{"compound": "ScGaAl2S6", "space_group": "C2/c", "system": "calculated at 300 K", "method": "r2SCAN meta-GGA", "100 × F_cubic/F_harmonic at classical thermal displacements": 18, "four-phonon share of heat-carrying phonon scattering in per cent": 26, "wave-like tunneling share of κL in percent": 33}
{"compound": "double perovskite cesium sodium iron chloride", "method": "r2SCAN meta-GGA", "calculated energy band gap [eV]": 1.69, "expt.": "band gap = 2.48 eV (cubic ordered double perovskite, single crystal, 90 K, optical absorption)"}
{"compound": "CaLaNiSi", "space_group": "R3m", "method": "r2SCAN+rVV10", "incompressibility [GPa]": 34}
{"compound": "C30H28S2", "space_group": "P-1", "method": "r2SCAN+rVV10", "principal component of the electric field gradient at the sulfur site [×10²¹ V/m²]": 17.3, "EFG asymmetry (S)": 0.68, "magnitude of the S quadrupole coupling constant [MHz]": 29.1, "highest NQR transition frequency for S [MHz]": 15.6}
{"compound": "hexagonal LaBr3", "space_group": "P63/m", "method": "vdW-DF-cx", "unit cell dimension a [Å]": 7.898, "lattice parameter c [Å]": 4.480, "expt.": "a = 7.965, c = 4.512 Å"}
{"compound": "monoclinic lanthanum phosphate", "system": "electron transport", "method": "r2SCAN + spin-orbit coupling", "remark": "The electrons are so heavy that they may hop rather than move in bands, which the calculation assumes", "thermoelectric power (TEP) at 300 K with doping of 1e+18 per cubic centimetre [μV/K]": -837, "thermoelectric power (TEP) at 300 K with doping of 1e+19 per cubic centimetre [μV/K]": -638, "thermoelectric power (TEP) at 300 K with doping of 1e+20 per cubic centimetre [μV/K]": -440, "thermoelectric power (TEP) at 300 K with doping of 1e+21 per cubic centimetre [μV/K]": -240}
{"compound": "C22H14Br2F4N6O2Zn", "space_group": "C2", "method": "r2SCAN+rVV10", "energy separation between the two highest valence bands [eV]": 0.01}
{"compound": "BaKr2F6", "space_group": "C2/m", "system": "(001) facet", "method": "r2SCAN meta-GGA", "specific surface energy [J/m2]": 0.04}